Calculated properties

At the DFT (r2SCAN) level, Li2MgAl2Te5 in C222 (no spin) shows a cell volume per atom of 30.8 A^3/atom. At the DFT (PBEsol) level, strontium metavanadate in C2/m, #12 shows a cell volume per atom of 16.3 A^3/atom. As measured, SrV2O6 (Pnma) has a volume of 12.49 Å³/atom (diffraction). According to DFT (PBEsol), trigonal yttrium oxyfluoride has a cell volume per atom of 12.8 A^3/atom. Experimentally, YOF (R-3m) has a volume of 13.10 Å³/atom (diffraction). According to DFT (r2SCAN), AgCs2CuO2 in P2_1/c, #14 has a cell volume per atom of 27.1 A^3/atom. At the DFT (r2SCAN) level, face-centered cubic gold shows a cell volume per atom of 17.5 A^3/atom. Experiment gives it a volume of 16.96 Å³/atom (diffraction). According to DFT (PBEsol), hexagonal lanthanum oxide (at 10 GPa) has a cell volume per atom of 14.8 A^3/atom. Experiment gives La2O3 (Ia-3) at ambient pressure a volume of 18.62 Å³/atom (diffraction). According to DFT (r2SCAN), N4NbSc2Zr in P4/mmm, #123 has a cell volume per atom of 11.3 A^3/atom. At the DFT (PBEsol) level, AgCuTi in P3m1, #156 shows a cell volume per atom of 14.9 A^3/atom. At the DFT (r2SCAN) level, NbSiZr in Pnma, #62 shows a cell volume per atom of 18.1 A^3/atom. At the rev-vdW-DF2 level, Ga2AlBN4 in P-42m (+2.25% biaxial strain in the (001) plane) shows a cell volume per atom of 9.9 A^3/atom. At the optB86b-vdW level, NaCl-type strontium oxide shows a cell volume per atom of 17.1 A^3/atom. As measured, SrO (Fm-3m) has a volume of 17.18 Å³/atom (diffraction). According to DFT (PBE), Ag3NbSe4 in P-43m, #215 has a cell volume per atom of 30.6 A^3/atom. At the DFT (r2SCAN) level, cesium dicyanamide in R3, #146 shows a cell volume per atom of 15.6 A^3/atom. At the PW91 level, Hg2S in Pn-3m, #224 shows a cell volume per atom of 39.0 A^3/atom. According to DFT (r2SCAN), KScW2O8 in C2/c has a cell volume per atom of 12.4 A^3/atom. At the DFT (PBE) level, LaNNi in P4_2/mmc, #131 shows a cell volume per atom of 16.6 A^3/atom.